r2SCAN+rVV10 shifted to the HSE06 gap predicts that CdClF (R-3m, No. 166) has a n(0) of 1.76, an electronic dielectric constant of 3.10, a refractive index at 589 nm of 1.79, a long-wavelength refractive-index anisotropy of 0.035, a 589 nm birefringence of 0.037 and an Abbe number (ν_d) of 40.
r2SCAN + SOC predicts that tsumoite (BiTe) (remark: The undoped crystal's own electrons and holes change the coefficient by 10 μV/K or more up to 10²⁰ per cm³ at 300 K, up to 10²⁰ at 600 K and up to 10²⁰ at 900 K, and the second set's often at heavier doping and lower temperature too. Those values, of which some even have their sign reversed, hang on the overlap, and on giving electrons and holes the same relaxation time. r2SCAN can close a real gap. HSE06 gives these bands no gap) has a σ_a/τ (undoped, 300 K) of 9.0 ×10¹⁸ per Ω m s, a σ_a/τ (undoped, 600 K) of 14 ×10¹⁸ per Ω m s and a σ_a/τ (undoped, 900 K) of 19 ×10¹⁸ per Ω m s.
SevenNet-0+D3(BJ) (machine-learned potential) gives As2Br2O6Ti (P-3, No. 147) (remark: doubtful: the cells may differ in a second way, such as a distortion that only some of them made, so their differences needn't come from the stated change) a lowest zone-center optical phonon frequency (negative if imaginary) of 72.97 1/cm.
r2SCAN meta-GGA predicts that AgBiO6Te (P-31c, No. 163) has an imaginary part of the interband dielectric function at 0.5 eV of 2.4, an imaginary part of the interband dielectric function at 0.75 eV of 4.4, an imaginary part of the interband dielectric function at 1 eV of 3.3, an imaginary part of the interband dielectric function at 1.25 eV of 4.0, an imaginary part of the interband dielectric function at 1.5 eV of 3.8 and an imaginary part of the interband dielectric function at 2 eV of 1.3.
PET-OMat-S (machine-learned potential) predicts that Ni3Al (Fm-3m) has a lowest zone-center optical phonon frequency (negative if imaginary) of 185.8 1/cm.
r2SCAN meta-GGA predicts that YTi2Co3 (P4/mmm) has a main component V_zz of the EFG tensor at Y of -10.3 ×10²¹ V/m², an yttrium electric field gradient (EFG) asymmetry parameter of 0.00, a main component V_zz of the EFG tensor at Ti of 1.18 ×10²¹ V/m², a titanium electric field gradient (EFG) asymmetry parameter of 0.00, an absolute value of eQV_zz/h at the titanium nucleus of 7.03 MHz and a highest nuclear quadrupole resonance frequency of titanium of 1.51 MHz.
r2SCAN+U gives Na2Pu2O7 (P21/m) a first-neighbor distance r(Pu–O) of 1.82 Å and a first-neighbor distance r(Na–O) of 2.35 Å.
r2SCAN meta-GGA predicts that Ag3Al4Ba2Mg (P-4m2, No. 115) has a real permittivity ε′ at 633 nm of -8.0 and an absorptive part ε_2 of the complex permittivity for 633 nm light of 12.
r2SCAN + SOC gives conduction electrons in Cu2In2MgS5 (Cm, No. 8) (remark: The undoped crystal's own electrons and holes change the coefficient by 10 μV/K or more up to 10¹⁸ per cm³ at 600 K and up to 10¹⁹ at 900 K, and the second set's often at heavier doping and lower temperature too. Those values hang on the gap, and on giving electrons and holes the same relaxation time. r2SCAN usually makes a gap too narrow) a thermopower S with 1e+18 carriers/cm³ at 600 K of -295 μV K⁻¹, a thermopower S with 1e+19 carriers/cm³ at 600 K of -167 μV K⁻¹ and a thermopower S with 1e+20 carriers/cm³ at 600 K of -58 μV K⁻¹.
r2SCAN meta-GGA predicts that CuLaSi3 (Cmmm, No. 65) has a volume of 18.5 Å³ per atom.
r2SCAN+U gives AsO6V2 (P212121, No. 19) an a-axis hole effective mass of 6.4 m_e, a m*_h,∥c of 7.0 m_e and a m_h* (∥ b) of 8.5 m_e.
r2SCAN meta-GGA predicts that Hf4ZnZr (P4/mmm, No. 123) has a real permittivity ε′ at 633 nm of -0.51 and an absorptive part ε_2 of the complex permittivity for 633 nm light of 18.
r2SCAN+rVV10 gives As5SnTa4 (C2/m, No. 12) a D_calc of 10.90 g cm⁻³, a signed distance to the hull of all other phases (positive above) of 46 meV atom⁻¹, a cohesive energy per atom of 5.73 eV atom⁻¹ and a density of states at the Fermi level of 0.20 per eV per atom.
r2SCAN meta-GGA gives HoAu3 (Pmmn) (remark: metallic, and in good metals electrons carry most of the heat) a ratio of bulk modulus to shear modulus of 3.74, a longitudinal wave velocity of 3.15 km s⁻¹, a shear wave velocity of 1.40 km s⁻¹, an average sound velocity of 1.58 km s⁻¹, a Debye temperature (Θ_D) of 175 K and an amorphous limit of the lattice thermal conductivity of 0.46 W m⁻¹ K⁻¹.
r2SCAN meta-GGA gives C2N2NbZr3 (R-3m, No. 166) a G of 175 GPa and a Young's modulus (Y) of 428 GPa.
r2SCAN+rVV10 gives SrCa5Br12 (C2/m) a m_h* (DOS) of 1.4 m_e, an effective valence band density of states (300 K) of 4.3e+19 per cm³ and a splitting of the top two valence bands of 0.33 eV.
r2SCAN with HSE06 band edges gives a Se vacancy defect (Vac(Se)) in PtSeSn (Pca21, No. 29) (under the most favorable growth conditions for the defect) (remark: further charges may be stable) a defect formation enthalpy with the Fermi energy at midgap of 1.99 eV.
r2SCAN meta-GGA gives Pd3Cu2Ga (Cmmm) a formation energy of -0.38 eV atom⁻¹.
r2SCAN with HSE06 band edges predicts that Zr on Sc's site in thortveitite (Sc2Si2O7) (C2/m) (remark: further charges may be stable) has a ZPL for capture of a valence-band hole (initial charge state 0) of 5.32 eV, a lattice relaxation energy for hole capture by the 0 charge state of 0.85 eV, a mean energy of the phonons coupled to hole capture by a centre of charge 0 of 88 meV, a S (Huang–Rhys, lower bound) for h⁺ capture at q = 0 of 9.6, a classical hole capture barrier (q = 0) of 5.90 eV and an emission peak energy for radiative hole capture in charge state 0 of 4.47 eV.
r2SCAN meta-GGA gives Ba2Pd2Pt (Immm, No. 71) an absolute value of eQV_zz/h at the palladium nucleus of 224 MHz and a highest nuclear quadrupole resonance frequency of palladium of 65.6 MHz.
r2SCAN meta-GGA predicts that Pd3TiZn2 (P4/mmm, No. 123) has a DOS at E_F of 0.36 per eV per atom.
r2SCAN meta-GGA gives K3O8V (I-42m, No. 121) an energy above the ground-state hull of 159 meV atom⁻¹, a cohesive energy per atom of 3.93 eV atom⁻¹ and a D_calc of 2.88 g cm⁻³.
r2SCAN meta-GGA gives C2InTeTi4 (P-6m2, No. 187) a main component V_zz of the EFG tensor at In of -25.3 ×10²¹ V/m², an indium electric field gradient (EFG) asymmetry parameter of 0.00, an absolute value of eQV_zz/h at the indium nucleus of 473 MHz, a highest nuclear quadrupole resonance frequency of indium of 78.9 MHz, a main component V_zz of the EFG tensor at C of 0.20 ×10²¹ V/m² and a carbon electric field gradient (EFG) asymmetry parameter of 0.00.
r2SCAN+rVV10 predicts that AlNb4Te4 (Pbam, No. 55) has a formation energy of -0.54 eV atom⁻¹.
HSE06 hybrid DFT gives the (101) face of Ag2AlInTe4 (I-4, No. 82) (outermost layer Ag, subsurface Te and Ag, from the bulk band edges) a conduction band minimum below the vacuum level of 3.99 eV.
HSE06+D3 predicts that BiSe2 (C2/m, No. 12) has a calculated band-gap energy of 1.12 eV.
r2SCAN+U gives F7Tl3W (R3m, No. 160) an effective valence band density of states (300 K) of 6.1e+19 per cm³, a spacing between the uppermost valence band and the next one of like spin of 0.00 eV and a splitting between the highest spin-up and highest spin-down valence states of 1.98 eV.
r2SCAN meta-GGA gives TmVO4 (I41/a) a G of 68.4 GPa, a Young's modulus (Y) of 181 GPa, a transverse contraction ratio of 0.32, a D_calc of 6.94 g cm⁻³, a bulk modulus of 167 GPa and a universal anisotropy factor A_U of 0.45.
r2SCAN meta-GGA predicts that AlMg14Si (P-6m2, No. 187) has a DOS at E_F of 0.40 per eV per atom.
Experimentally, Sr3Ti2O7 (I4/mmm) has a static permittivity of 57.9 (Ruddlesden-Popper n=2, ceramic, 300 K, dielectric measurement). HSE06 hybrid DFT predicts that Ruddlesden–Popper Sr3Ti2O7 (I4/mmm) has an ε_s of 160.9.
HSE06 hybrid DFT gives CaS4Y2 (Pnma, No. 62) a calculated minimum direct band gap of 2.46 eV and a calculated SOC-corrected band gap of 2.45 eV.
r2SCAN+rVV10 gives GeTe2 (Ibam, No. 72) a first-neighbor distance r(Ge–Te) of 2.61 Å.